Compound  Symmetry  Case  Method  Theoretical band gap [eV]  experiment
MgCaAsCl  R-3m, No. 166  -  rVV10  1.9  -
FeCu4S4  I-42m  +2% uniaxial strain along [001]  HISS  0.0  -
Zr5Te3S  Cm, No. 8  -  DFT (PBEsol)  0.0  -
Zn2SnO3(CO3)  P-1  -  r2SCAN+rVV10  2.9  -
GaAlSe5  I-4, No. 82  at 2 GPa  HSE06 hybrid DFT  2.3  -
HgCu2SiTe4  Pmn21, No. 31  -  HSE06 hybrid DFT  0.9  -
Al2GeO6H2  C2/c, No. 15  -  HSE06 hybrid DFT  6.3  -
Rh2La5O12  C2/m, No. 12  -  HSE06 hybrid DFT  0.7  -
Cd2Hg3Zn3S8  P3m1  -  r2SCAN meta-GGA  0.7  -
CaH2F4  Fddd, No. 70  -  HSE06 hybrid DFT  10.0  -
SnHgCu2Se2S2  Fmm2, No. 42  -  r2SCAN meta-GGA  0.1  -
AgRbCsP  Ama2, No. 40  -  HSE06 hybrid DFT  1.7  -
SnVW2S8  Imm2, No. 44  -0.75% biaxial strain in the (010) plane  HSE12s  0.0  -
InRhRuZr  F-43m, No. 216  -  HSE06 hybrid DFT  0.0  -
C15H8F5NO3  P21, No. 4  -  HSE06 hybrid DFT  4.4  -
NaRb3Te2  Ibam, No. 72  -  HSE06 hybrid DFT  2.7  -
MnHgIO6  C2, No. 5  -  HSE06 hybrid DFT  1.3  -
RbClO3 (rubidium chlorate)  R3m, No. 160  -  HSE06+D3  7.0  -
Zn12AuCu6  R-3, No. 148  -  r2SCAN meta-GGA  0.0  -
Hf3Ca2O8  C2/m, No. 12  -  DFT (PBEsol)  4.2  -
Au7Y3Si4  C2/m, No. 12  -  HSE06 hybrid DFT  0.0  -
Li3Tl3MgBr8  R-3m  -  r2SCAN+rVV10  2.2  -
SrIn2O4  Fd-3m  -  r2SCAN meta-GGA  2.4  SrIn2O4 (Pnma): optical gap = 3.8 eV (from a Tauc plot, at an unstated temperature, by diffuse reflectance, on a powder)
C23H38N2O  C2  -  HSE06 hybrid DFT  5.7  -